[EAM (force field)] L10 PdAu: mean atomic volume = 16 Å3/atom
[DFT-PBEsol] Ca2AgAl7 [#99]: mean atomic volume = 20 Å3/atom
[vdW-DF-cx] BaCdTeS [#36]: mean atomic volume = 30 Å3/atom
[r2SCAN+rVV10] NiNbSe2 [#53]: mean atomic volume = 19 Å3/atom
[DFT-r2SCAN] NaNbO3 [R3c]: mean atomic volume = 12 Å3/atom [experiment: volume = 11.93 Å³/atom (84 K, diffraction)]
[DFT-PBE] LaMgIr2Si [P4/nmm]: mean atomic volume = 19 Å3/atom
[DFT-PBEsol] SrSi2 [#164]: mean atomic volume = 23 Å3/atom [experiment: SrSi2 (P4332): volume = 23.04 Å³/atom (diffraction)]
[DFT-PBEsol] zinc-blende ZnSe [F-43m]: mean atomic volume = 22 Å3/atom [experiment: volume = 22.76 Å³/atom (diffraction)]
[DFT-HSE06] LiUTe2 [R-3m]: mean atomic volume = 30 Å3/atom
[DFT-PBEsol] CsCl-type ScAg: mean atomic volume = 19 Å3/atom [experiment: volume = 19.86 Å³/atom (diffraction)]
[optB88-vdW] Bi2TeCl [R-3m]: mean atomic volume = 35 Å3/atom
[DFT-PBEsol] LiPt [P-6m2]: mean atomic volume = 13 Å3/atom [experiment: volume = 13.62 Å³/atom (diffraction)]
[DFT-PBEsol] TiNbCN [R3m]: mean atomic volume = 10 Å3/atom
[DFT-r2SCAN] KCrSe [#63]: mean atomic volume = 29 Å3/atom
[DFT-PBEsol] MgZn2O3 [#8], Cm configuration, 50% heteroatomic pairs: mean atomic volume = 12 Å3/atom
[rSCAN] LiSbTe2 [R-3m]: mean atomic volume = 29 Å3/atom
[DFT-r2SCAN] Rb2BaW2O8 [#166]: mean atomic volume = 18 Å3/atom
[PET-OMat-S (machine-learned potential)] Ti3Mo3Si5 [Cm] (remark: doubtful: it relaxed to a cell whose proportions differ from the given one's by over 8%): mean atomic volume = 17 Å3/atom
[r2SCAN+rVV10] CsIn3Bi [P4/nmm]: mean atomic volume = 34 Å3/atom
[DFT-r2SCAN] Li4MoO5 [#79]: mean atomic volume = 9 Å3/atom [experiment: Li4MoO5 (P-1): volume = 8.91 Å³/atom (diffraction)]
[DFT-r2SCAN] TaCoB2 [#62]: mean atomic volume = 9 Å3/atom
[DFT-r2SCAN] Tl2AgCuS2 [#11]: mean atomic volume = 24 Å3/atom
[DFT-r2SCAN] RhIrP [#216]: mean atomic volume = 14 Å3/atom
[r2SCAN+D3(BJ)] alpha-GaN: mean atomic volume = 12 Å3/atom [experiment: volume = 11.52 Å³/atom (diffraction)]